K$_{2}$MgFe(CN)$_{6}$ [P2$_{1}$/c] by r²SCAN → density 2.09 g/cm³, energy above competing phases 39 meV/atom, cohesive energy 5.51 eV/atom
EuCd$_{2}$I$_{6}$ [R$\bar{3}$m] by r²SCAN+rVV10 → free path beyond which half of the heat is carried at 300 K by the Boltzmann equation in r2SCAN 11.7 nm, share of the heat-carrying phonons' scattering that is by four-phonon collisions at 300 K by the Boltzmann equation in r2SCAN 12.9 %
tetragonal lutetium pyrogermanate by MACE-MPA-0 (machine-learned potential) → volume 13 Å³/atom; vs measured: volume = 12.43 Å³/atom (diffraction)
CrAsS [Pca2$_{1}$] by r²SCAN → electrons per atom (filled shells, Cr 3d) 4.8, band centre from the valence band top (filled shells, Cr 3d) -1.84 eV, electrons per atom (filled shells, As 4s) 1.7, band centre from the valence band top (filled shells, As 4s) -10.19 eV, electrons per atom (filled shells, As 4p) 3.5, band centre from the valence band top (filled shells, As 4p) -2.57 eV
BiMnO(PO$_{4}$) [P$\bar{1}$] by r²SCAN+U → electron mass (at 12° from [1−10]) 0.88 m_e, electron mass (at 16° from [10−1]) 1.9 m_e, electron mass (at 19° from [111]) 2.6 m_e
NaZr$_{2}$Cl$_{6}$ [P$\bar{3}$1m], lattice parameters set to NaTi$_{2}$Cl$_{6}$ values by HSE06 → density of states within about 0.2 eV of the Fermi level 0.855 states/eV per atom
Au$_{2}$In$_{6}$Sn [P$\bar{3}$m1] by r²SCAN (remark: doubtful) → density of states within about 0.4 eV of the Fermi level 0.301 states/eV per atom
LiAg$_{2}$Cl$_{3}$ [P$\bar{3}$m1] by r²SCAN → bulk modulus 42 GPa